{"formula": "ZnHgCd2S4", "sg": "Pm", "case": "+3% biaxial strain in (001), no Poisson relaxation", "xc": "DFT-LDA", "mean electron effective mass [m_e]": 0.09}
{"formula": "WGdBaKO6", "sg": "F-43m", "xc": "DFT (r2SCAN)", "Curie temperature [K]": 0.74, "mean field temperature [K]": 0.98, "Curie Weiss temperature [K]": 0.98, "magnon bandwidth [meV]": 0.11, "spin wave stiffness [meV Å²]": 0.35, "exchange stiffness [pJ/m]": 0.01}
{"formula": "glassy (Al2O3)0.562(SiO2)0.344(BaO)0.094", "xc": "r2SCAN+rVV10", "remark": "a learned potential made the glass", "density [g/cm³]": 3.130, "Young's modulus [GPa]": 109.551, "mean coordination of the cations": 4.622, "mean bond length [Å]": 1.889, "formation energy [eV/atom]": -3.170}
{"formula": "RhMn2B2", "sg": "Cmmm", "case": "under +4.5% shear between [010] and [001]", "xc": "SevenNet-0 (machine-learned potential)", "lowest optical phonon at the zone centre (negative if imaginary) [cm⁻¹]": 75.60}
{"formula": "amorphous Ta94Hf6 oxide", "xc": "r2SCAN+rVV10", "remark": "a learned potential made the glass", "density [g/cm³]": 7.546, "Young's modulus [GPa]": 96.822, "mean coordination of the cations": 5.718, "mean bond length [Å]": 1.972, "formation energy [eV/atom]": -3.053}
{"formula": "Fm-3m Ag(111) on P63/mmc WS2(0001), fit 2", "xc": "r2SCAN+rVV10", "shortest distance across [Å]": 2.75, "interface dipole [eV]": 0.260}
{"formula": "Mn2NdSi2", "sg": "I4/mmm", "xc": "DFT (r2SCAN)", "reflectance (450 nm) [%]": 47, "reflectance (550 nm) [%]": 51, "reflectance (633 nm) [%]": 45, "reflectance (650 nm) [%]": 45}
{"formula": "hcp Ir", "measured": "Ir (Fm-3m): volume 14.15 Å³/atom (diffraction)", "xc": "PET-OMat-S (machine-learned potential)", "volume [Å³/atom]": 14.6}
{"formula": "TiCu2Rb2S4", "sg": "P4_2/mcm", "case": "N replacing S (N(S))", "xc": "r2SCAN with HSE06 band edges", "emission width at 300 K (electron capture at charge 0) [eV]": 0.34}
{"formula": "full-Heusler MnFe2Ge", "case": "(331)-oriented surface", "xc": "DFT (r2SCAN)", "surface energy [J/m2]": 1.80}
{"formula": "GaInZnTe2S2", "sg": "C2", "xc": "r2SCAN+rVV10", "electron density of states mass [m_e]": 0.33, "effective density of conduction states at 300 K [per cm³]": 4.7e+18, "distance to the next conduction band [eV]": 1.17, "hole mass [m_e]": 0.39, "hole density of states mass [m_e]": 0.88, "effective density of valence states at 300 K [per cm³]": 2.1e+19}
{"formula": "2H-ZnS", "xc": "DFT (r2SCAN)", "vibrational free energy (50 K) [meV/atom]": 39, "vibrational free energy (100 K) [meV/atom]": 36, "vibrational free energy (200 K) [meV/atom]": 20, "vibrational free energy (298 K) [meV/atom]": -5, "vibrational free energy (600 K) [meV/atom]": -125, "vibrational free energy (1000 K) [meV/atom]": -342}
{"formula": "MgTe", "sg": "F-43m", "measured": "MgTe (P63mc): volume 33.00 Å³/atom (diffraction)", "xc": "DFT (r2SCAN)", "volume [Å³/atom]": 33.7}
{"formula": "Cd2GeSiAs4", "sg": "I-4", "xc": "HSE06+D3", "theoretical least direct gap [eV]": 1.22, "theoretical band gap with spin-orbit coupling [eV]": 1.16, "density [g/cm³]": 5.50, "energy above competing phases [meV/atom]": 0}
{"formula": "ZrHfO4", "sg": "Pc", "case": "O–O defect pair (O(i)–O(i)), ordered alloy phase", "xc": "hybrid DFT (HSE06)", "remark": "O_i–O_i(-4) may not be converged; shallow levels aren't counted", "lowest stable charge [e]": -4}
{"formula": "ZrBaN2", "sg": "P4/nmm", "measured": "smallest direct gap 1.99 eV (298 K, diffuse reflectance)", "xc": "DSH", "theoretical smallest direct gap [eV]": 2.359}